{"formula": "ScCu4Sn", "sg": "#216", "case": "Li_Cu defect, 1/16 substitution", "xc": "DFT-PBEsol", "density of electronic states g(E) within roughly 0.4 eV on either side of the Fermi level [states/eV per atom]": 0.566}
{"formula": "TbPtBi", "sg": "F-43m", "case": "on the lattice of TbPtSb", "xc": "DFT-PBEsol", "average nearest-neighbor distance [Å]": 2.832, "average distance from the Bi site to its 4 nearest neighbors [Å]": 2.832}
{"formula": "SrIr2Zn", "sg": "#166", "xc": "r2SCAN+D3(BJ)-ATM", "formation enthalpy [eV/atom]": -0.28}
{"formula": "SeICl", "sg": "#1", "xc": "r2SCAN+D3(BJ)", "remark": "without LO-TO splitting", "highest optical phonon frequency at Γ [cm-1]": 355}
{"formula": "Cu2CdSiSeS3", "sg": "#8", "case": "P_Si defect, at the chemical potential limit most favorable to the defect", "xc": "r2SCAN with HSE06 band edges", "defect formation energy at the valence band maximum (q = +1) [eV]": 1.11, "defect formation energy at the valence band maximum (q = 0) [eV]": 2.70, "defect formation energy at the valence band maximum (q = -1) [eV]": 4.38, "defect formation energy at the valence band maximum (q = -2) [eV]": 6.86}
{"formula": "ZrMnGe2", "sg": "#55", "xc": "DFT-r2SCAN", "remark": "metallic, and in good metals electrons carry most of the heat", "K/μ": 1.15, "longitudinal sound velocity [km s⁻¹]": 5.17, "v_t [km s⁻¹]": 3.28, "average elastic wave velocity v_m [km s⁻¹]": 3.61, "Θ_D [K]": 422, "minimum lattice thermal conductivity [W m⁻¹ K⁻¹]": 1.0}
{"formula": "telluronevskite (Bi3TeSe2)", "sg": "#164", "xc": "r2SCAN+rVV10", "barycentre of the filled part of the Te 5p band referenced to the Fermi energy [eV]": -2.91, "occupation n_4p per Se atom": 4.5, "barycentre of the filled part of the Se 4p band referenced to the Fermi energy [eV]": -3.26}
{"formula": "NbCuZnGa", "sg": "#47", "xc": "DFT-r2SCAN", "remark": "metallic, and in good metals electrons carry most of the heat", "K/μ": 1.84, "longitudinal sound velocity [km s⁻¹]": 5.57, "v_t [km s⁻¹]": 3.12, "average elastic wave velocity v_m [km s⁻¹]": 3.48, "Θ_D [K]": 424, "minimum lattice thermal conductivity [W m⁻¹ K⁻¹]": 1.1}
{"formula": "LaY2C6", "sg": "C2/m", "xc": "DFT-r2SCAN", "visible light transmittance of a 10 nm film [%]": 83, "width of the photon-energy range with hyperbolic dispersion [eV]": 0.00, "average interband dielectric loss factor ε″ over the 800–2500 nm band": 4.5}
{"formula": "Ag5BiSeS3", "sg": "#2", "xc": "r2SCAN+rVV10", "atomic volume [Å³/atom]": 20.9}
{"formula": "AuAsO3", "sg": "#12", "xc": "HSE06+SOC", "undoped Seebeck coefficient α at room temperature (scattering rate ∝ DOS) [μV K⁻¹]": -447, "undoped Seebeck coefficient α at 600 K (scattering rate ∝ DOS) [μV K⁻¹]": -263, "undoped Seebeck coefficient α at 900 K (scattering rate ∝ DOS) [μV K⁻¹]": -201}
{"formula": "NbS2", "sg": "#12", "xc": "rSCAN", "density of electronic states g(E) within roughly 0.4 eV on either side of the Fermi level [states/eV per atom]": 0.508}
{"formula": "MnRu2Rh9", "sg": "#2", "xc": "DFT-r2SCAN", "mean atoms-in-molecules (AIM) basin volume for Mn [Å³]": 9.9, "mean atoms-in-molecules (AIM) basin volume for Ru [Å³]": 13.7, "mean atoms-in-molecules (AIM) basin volume for Rh [Å³]": 14.1}
{"formula": "Ca2Cu3Si2", "sg": "#12", "xc": "DFT-r2SCAN", "principal EFG component V_zz at the Ca site [×10²¹ V/m²]": 2.88, "asymmetry parameter of the electric field gradient at Ca": 0.33, "absolute value of the nuclear quadrupole coupling constant of calcium [MHz]": 2.84, "highest ν_NQR(Ca) [MHz]": 0.602, "principal EFG component V_zz at the Si site [×10²¹ V/m²]": 2.55, "asymmetry parameter of the electric field gradient at Si": 0.10}
{"formula": "BaTi2O5", "sg": "#12", "case": "8 GPa", "xc": "rigid-ion Morse (force field)", "atomic volume [Å³/atom]": 12.6, "lab value": "BaTi2O5 (C2/m) at ambient pressure: volume 12.68 Å³/atom (diffraction)"}
{"formula": "C6H5IN2O2", "sg": "#2", "xc": "r2SCAN+rVV10", "formation enthalpy [eV/atom]": -0.07}
{"formula": "PrIrP", "sg": "#109", "case": "(101) surface plane, terminated by Pr over P", "xc": "DFT-r2SCAN", "work function φ [eV]": 2.46}
{"formula": "Sr3RuN3", "sg": "P63/m", "xc": "DFT-r2SCAN", "shear elastic modulus [GPa]": 37.5, "modulus of elasticity in tension [GPa]": 94.4, "Poisson's ratio (μ)": 0.26, "crystal density [g cm⁻³]": 4.88, "bulk modulus −V(∂P/∂V) [GPa]": 64.5, "universal anisotropy": 0.04}
{"formula": "VNi2Ga", "sg": "#123", "xc": "DFT-PBEsol", "wavenumber of the lowest-lying optical phonon at the Brillouin zone centre (negative if imaginary) [cm-1]": 152.3, "ab-plane electron-phonon resistivity at room temperature [uOhm cm]": 21.42, "c-axis resistivity due to electron-phonon scattering at room temperature [uOhm cm]": 17.65, "electron-phonon coupling constant λ": 0.535, "electron MFP at room temperature [nm]": 4.481}
{"formula": "a-Se-Te-Ge (30 at.% Te and 20 at.% Ge, balance Se)", "xc": "r2SCAN+rVV10", "remark": "a learned potential made the glass; this method failed its lab check; its conductivities tend to be low", "600 K thermal conductivity by the Allen-Feldman (AF) method [W m⁻¹ K⁻¹]": 0.126}
{"formula": "CaZrV2O8", "sg": "I-4m2", "case": "holes", "xc": "r2SCAN+SOC", "900 K Seebeck coefficient when doped to 1e+18 carriers per cubic centimeter [μV K⁻¹]": 863, "900 K Seebeck coefficient when doped to 1e+19 carriers per cubic centimeter [μV K⁻¹]": 665, "900 K Seebeck coefficient when doped to 1e+20 carriers per cubic centimeter [μV K⁻¹]": 467, "900 K Seebeck coefficient when doped to 1e+21 carriers per cubic centimeter [μV K⁻¹]": 272}
{"formula": "La3NiPt2In3", "sg": "#189", "xc": "PBEsol+SOC", "total e–ph coupling constant": 0.60, "partial λ of the lowest three phonon branches relative to λ_tot [%]": 19, "critical temperature for superconductivity [K]": 1.8, "anisotropic superconducting transition temperature [K]": 2.0, "Tc (McMillan) [K]": 2.0, "Allen–Dynes T_c [K]": 2.1}
{"formula": "alpha-Al2O3", "sg": "#167", "case": "(N_O–Cu_i) defect complex", "xc": "DFT-r2SCAN", "remark": "N_O–Cu_i(+5) may not be converged", "metastable transition level ε(5+/4+) measured from the VBM [eV]": -1.33}
{"formula": "GeNb2O6", "sg": "#9", "case": "p-type carriers", "xc": "r2SCAN+SOC", "900 K Seebeck coefficient when doped to 1e+18 carriers per cubic centimeter [μV K⁻¹]": 744, "900 K Seebeck coefficient when doped to 1e+19 carriers per cubic centimeter [μV K⁻¹]": 546, "900 K Seebeck coefficient when doped to 1e+20 carriers per cubic centimeter [μV K⁻¹]": 348, "900 K Seebeck coefficient when doped to 1e+21 carriers per cubic centimeter [μV K⁻¹]": 155}
{"formula": "amorphous W53B37N5Ta5", "xc": "DFT-r2SCAN", "remark": "a learned potential made the glass", "volumetric mass density [g cm⁻³]": 15.3}
{"formula": "B2 W0.5Mo0.5", "sg": "#221", "xc": "DFT-r2SCAN", "shear elastic modulus [GPa]": 143, "modulus of elasticity in tension [GPa]": 371, "Poisson's ratio (μ)": 0.29, "crystal density [g cm⁻³]": 14.7, "bulk modulus −V(∂P/∂V) [GPa]": 298, "universal anisotropy": 0.10}
{"formula": "Mg4InSn4", "sg": "I4/m", "xc": "DFT-r2SCAN", "atomic volume [Å³/atom]": 24.2}
{"formula": "SrNi4As2", "sg": "#65", "xc": "DFT-r2SCAN", "absorption cross section per particle volume (C_abs/V) for a small sphere immersed in water, 400 to 700 nm [μm²/μm³]": 27, "absorption cross section per particle volume (C_abs/V) for a small sphere immersed in water, 700 to 1350 nm [μm²/μm³]": 6.8}
{"formula": "La4CuZnRh2O12", "sg": "#2", "xc": "DFT-r2SCAN", "atomic volume [Å³/atom]": 12.3}
{"formula": "Zr2FeAs2", "sg": "#194", "xc": "DFT-HSE06", "density of electronic states g(E) within roughly 0.2 eV on either side of the Fermi level [states/eV per atom]": 0.213}
{"formula": "K2HgCl4", "sg": "#12", "case": "(010) surface plane, film thickness 8.3 Å", "xc": "DFT-PBEsol", "surface ionisation energy [eV]": 6.38}
{"formula": "Pb3S2Te", "sg": "#15", "case": "In_Pb defect (site 1 of 2), 1/18 substitution", "xc": "r2SCAN+rVV10", "remark": "doubtful", "substitution energy [eV]": 0.45}